DFT results

Compound & Space group & System & experiment & Theory & Cell volume per atom [A^3/atom] \\
\hline
B₈C₄ScTi₃V₄W₄ & No. 25 & - & - & r²SCAN & 10.1 \\
Au2TiAl & Fm-3m & - & - & r²SCAN & 16.5 \\
NiSi₃Sr₂ & No. 69 & - & - & r²SCAN & 22.2 \\
γ-trigermanium tetranitride & - & - & - & BLYP & 10.6 \\
SrSnO3 & Cmcm & -1.6% uniaxial strain along [100] & unstrained SrSnO3 (Pnma): volume = 13.13 Å³/atom (diffraction) & r²SCAN & 13.1 \\
Zn3Ga2Se6 & R3 & -1% uniaxial strain along [0001] & - & SG4 & 23.2 \\
MgGa2Te4 & I422 & at 6 GPa & - & PBEsol & 25.0 \\
As₅Ba₈ & No. 12 & - & - & r²SCAN+rVV10 & 46.5 \\